BaSrYTaO6 (I-4) by DFT (PBEsol) -> computed energy band gap 3.8 eV
Sr2YCoO5 (Pbcm) by r2SCAN+U -> mass density 5.35 g/cm^3, signed distance to the hull of all other phases (positive above) 58 meV atom⁻¹
YCoGa (Pnma) by r2SCAN meta-GGA (remark: metallic, and in good metals electrons carry most of the heat) -> Pugh ratio (K/G) 1.67, longitudinal elastic wave velocity (v_l) 4.67 km s⁻¹, transverse sound velocity 2.70 km s⁻¹, Debye-averaged speed of sound 2.99 km s⁻¹, Θ_D 339 K, minimal lattice thermal conductivity (k_min) 0.81 W m⁻¹ K⁻¹
Cu2HgSnSe3S (Cm), interstitial hydrogen atom, in the growth environment that most promotes this defect by r2SCAN with HSE06 band edges -> defect formation energy of the +1 charge state for E_F at the valence band edge 0.87 eV, defect formation energy of the 0 charge state for E_F at the valence band edge 1.27 eV
carbon dioxide phase III by PET-OMAD-S+D3(BJ) (machine-learned potential) -> volume per atom 15 A^3/atom [lab value: CO2 (Pa-3): volume 14.82 Å³/atom (150 K, diffraction)]
Hf2NiAl8 (P4/mmm) by r2SCAN meta-GGA -> N(E_F) including spin-orbit coupling 0.37 per eV per atom, cohesive energy with SOC 4.56 eV per atom
CdI2-type cobalt diiodide by r2SCAN+U+rVV10, corrected for spin-orbit coupling -> formation energy -0.3 eV per atom [lab value: formation enthalpy -88.7 kJ/mol (298 K)]
Ge4Se9 (Pca21), As on Se's site, site 4a at 0.15 0.3 0.09 by HSE06 hybrid DFT -> zero-phonon energy for hole capture at a centre of charge -1 1.49 eV, reorganisation energy λ for hole capture by a centre of charge -1 0.31 eV, avg. phonon energy (h⁺ capture at q = -1) 28 meV, classical hole capture barrier (q = -1) 1.10 eV, emission peak energy for radiative hole capture in charge state -1 1.18 eV, emission FWHM at 300 K for hole capture in charge state -1 0.31 eV
C8H16Au2N8Pt (P-1) by r2SCAN+rVV10 -> second-order elastic constant C45 1.4 GPa, second-order elastic constant C46 2.7 GPa, second-order elastic constant C56 3.7 GPa
delafossite AgFeO2 (R-3m) by r2SCAN+U and HSE06 -> highest infrared-active longitudinal optical mode frequency 651 cm^-1
In2S (P31m) by r2SCAN+rVV10 -> reflectance at a wavelength of 450 nm 53 %, reflectance at a wavelength of 550 nm 53 %, reflectance at a wavelength of 633 nm 55 %, reflectance at a wavelength of 650 nm 55 %
BaPd9Ge2 (I4_1/amd) by r2SCAN meta-GGA -> V_zz(Ba) 1.67 ×10²¹ V/m², η_Q(Ba) 0.00, absolute value of eQV_zz/h at the barium nucleus 9.54 MHz, Ba NQR frequency ν_NQR (highest line) 4.77 MHz, V_zz(Ge) 7.35 ×10²¹ V/m², η_Q(Ge) 0.42
Ag3ReBr7 (Cm) by r2SCAN+rVV10 -> energy separation to the next valence band of the same spin 0.09 eV
VMoC (Pca2_1) by r2SCAN meta-GGA -> volume per atom 12 A^3/atom
Ti6WO12 (R-3) by r2SCAN meta-GGA -> min. optical phonon freq. at Γ (imag. as negative) 111.4 cm^-1
Ti2Zn (Cmcm) by r2SCAN meta-GGA -> net spin moment 0.2 μ_B/atom